Formula	Space group	Method	Isochoric heat capacity (50 K) [J/(mol K)]	Isochoric heat capacity (100 K) [J/(mol K)]	Isochoric heat capacity (200 K) [J/(mol K)]	Isochoric heat capacity (298 K) [J/(mol K)]	Isochoric heat capacity (600 K) [J/(mol K)]	Isochoric heat capacity (1000 K) [J/(mol K)]	measured
Cu₂CdGeSe₂S₂	#5	r2SCAN meta-GGA	67.2	124.8	172.0	185.6	196.0	198.4	-
Ba2Bi3	Immm	r2SCAN+rVV10	92.5	115.0	122.0	123.5	124.5	124.5	-
ZnMn3F8	C222	r2SCAN+U	53	132	227	262	289	295	-
actinium oxide (Ac₂O₃)	#164	r2SCAN meta-GGA	31.0	62.5	96.5	109.5	120.5	123.0	-
K₂Cu(CO₃)₂	#43	r2SCAN meta-GGA	52	106	155	184	232	255	-
rhenium tribromide (ReBr₃)	#166	r2SCAN+rVV10	36.8	69.2	89.6	94.8	98.4	99.2	-
NiTi₄S₈	#12	r2SCAN meta-GGA	46	144	252	289	315	321	-
VFeP	#62	r2SCAN meta-GGA	5.4	24.6	51.6	62.4	71.4	73.5	-
BaTi₂F₁₀	#15	r2SCAN meta-GGA	58	130	221	264	307	317	-
CaGa2As2O7	R32	r2SCAN meta-GGA	49	112	186	228	276	290	-
AgTaS₃	#63	r2SCAN meta-GGA	31.5	63.0	99.5	112.0	121.5	123.5	-
TaMnFeSn	#216	r2SCAN meta-GGA	25.2	62.4	87.6	94.0	98.4	99.2	-
SrCaF4	P4/mmm	r2SCAN meta-GGA	19.8	66.6	117.0	133.2	145.2	148.2	-
Sr₂LaBiO₆	#148	r2SCAN meta-GGA	55	115	183	212	239	245	-
CaMg2	P63/mmc	r2SCAN meta-GGA	20.1	49.2	66.6	71.1	73.8	74.4	heat capacity = 74.94 J/(mol K) (polycrystal, 300 K, differential scanning calorimetry)
Ca4P2Te	I-42d	r2SCAN+rVV10	45.5	107.8	151.9	163.8	171.5	173.6	-
BaMn(SO₄)₂	#148	r2SCAN+U	48	104	163	200	258	282	-
niobium dioxide (NbO₂)	#88	r2SCAN meta-GGA	5.7	20.7	44.7	57.0	69.3	72.6	NbO2 (α, I41/a): heat capacity = 57.48 J/(mol K) (298.15 K)
LaAuTe₂	#57	r2SCAN+rVV10	57.2	84.0	95.2	97.6	99.2	99.6	-
VAu₂	#71	r2SCAN meta-GGA	31.2	55.2	68.7	72.0	74.1	74.7	-
Na₂Ge₂S₅	#63	r2SCAN meta-GGA	69.3	128.7	182.7	202.5	218.7	222.3	-
ZnSnSbP	#24	r2SCAN+rVV10	33.6	62.8	86.4	93.2	98.0	99.2	-
CaGaF₅	#15	r2SCAN meta-GGA	28.0	72.1	123.9	146.3	166.6	171.5	-
CaPtAs	#109	r2SCAN meta-GGA	30.0	54.0	68.1	71.7	74.1	74.4	-